Simulation summary

Compound & Symmetry & Case & lab value & Functional & Remark & Result \\
\hline
K$_{2}$Pd$_{3}$Se$_{4}$ & Fddd, orthorhombic & temperature: 300 & - & Boltzmann equation in PET-MAD, on a structure that the potential relaxed and DFT didn't & - & mean phonon thermal conductivity κ$_{ph}$ at room temperature from the Peierls-Boltzmann equation with a learned interatomic potential 0.72 W/(m·K); MLIP-BTE lattice thermal conductivity κ$_{L}$ in the best-conducting direction at room temperature 0.97 W/(m·K); lattice contribution to the thermal conductivity at room temperature, minimized over direction (Boltzmann equation, ML interatomic potential) 0.27 W/(m·K); MLIP-based Boltzmann-transport lattice thermal conductivity anisotropy (highest/lowest direction) at room temperature 3.54; average lattice thermal conductivity without isotope scattering at room temperature from the Boltzmann transport equation with a machine-learned interatomic potential 0.73 W/(m·K); avg. phonon linewidth/frequency (300 K, BTE, ML potential) 3.8 % \\
BPbTi$_{3}$ & Pm$\bar{3}$m, cubic & - & - & PET-OMAD-S (machine-learned potential) & - & G$_{Hill}$ 68.93 GPa; Young's modulus E in the Hill approximation 174.3 GPa; elastic stiffness coefficient c$_{11}$ 256.5 GPa; elastic stiffness coefficient c$_{12}$ 56.96 GPa; elastic stiffness coefficient c$_{44}$ 53.61 GPa; Poisson's ratio from the Hill-averaged bulk and shear moduli 0.265 \\
O$_{12}$Re$_{2}$Y$_{5}$ & C2/m, monoclinic & - & - & DFT (PBE) & - & largest atomic magnetic moment 0.18 Bohr magnetons; saturation magnetisation μ_0M_s 0.00 T; energetic preference for ferromagnetism over the lowest-lying alternative ordering -9 meV per magnetic atom \\
antifluorite potassium hexachloroplatinate & - & - & volume 25.69 Å³/atom (293 K, diffraction) & r2SCAN+rVV10 & - & mean atomic volume 25.0 Å3/atom \\
orthorhombic InYb₂N & Cmcm & - & - & r2SCAN meta-GGA & - & mean atomic volume 20.2 Å3/atom \\
C$_{2}$GeW & P$\bar{4}$m2, tetragonal & - & - & SCAN & - & electronic DOS in a window of about ±0.2 eV centered on the Fermi energy 0.455 states/eV per atom; mean carrier speed at the Fermi energy 5.806 10⁵ m/s \\
Al$_{3}$Co$_{8}$Nb$_{4}$Si & Pm$\bar{3}$m, cubic & - & - & r2SCAN meta-GGA & - & E$_{f}$ -0.46 eV atom⁻¹ \\
NbMoSe4 & Cm & - & - & DFT-LDA & doubtful & electronic DOS in a window of about ±0.4 eV centered on the Fermi energy 0.482 states/eV per atom \\
B1 lead sulfide(001) & - & 14.9 Å thin film & - & DFT-LDA & doubtful: it includes the strain energy of another functional's geometry & surface energy σ 0.34 J/m² \\
potassium hexafluoroplatinate(V) (KPtF$_{6}$) & R$\bar{3}$, rhombohedral & - & - & r2SCAN meta-GGA & - & theoretical density 5.03 g/cm3; energy relative to competing phases -54 meV/atom; cohesive energy of the solid 3.41 eV atom⁻¹; electronic DOS g(E$_{F}$) 0.76 per eV per atom \\
Cu$_{2}$La & P6/mmm, hexagonal & - & - & optB88-vdW & - & electronic DOS in a window of about ±0.2 eV centered on the Fermi energy 0.621 states/eV per atom; mean carrier speed at the Fermi energy 5.396 10⁵ m/s \\
Bi$_{2}$K$_{4}$Na & R$\bar{3}$m, rhombohedral & - & - & r2SCAN+rVV10 & - & magnetic moment per atom 0.00 μB per atom \\
H$_{2}$LiPt & P4/mmm, tetragonal & - & - & linear response in PBEsol & - & electron-phonon coupling constant λ 0.54 \\
β-manganese dioxide & - & - & - & r2SCAN meta-GGA & - & shear modulus of elasticity 118 GPa; tensile modulus 308 GPa \\
Ta3NbC2 & P3m1 & - & - & DFT (PBEsol) & - & mean atomic volume 13.7 Å3/atom \\
CoSiV & F$\bar{4}$3m, cubic & - & - & DFT (PBEsol) & - & conduction-band effective mass 0.33 m_0 \\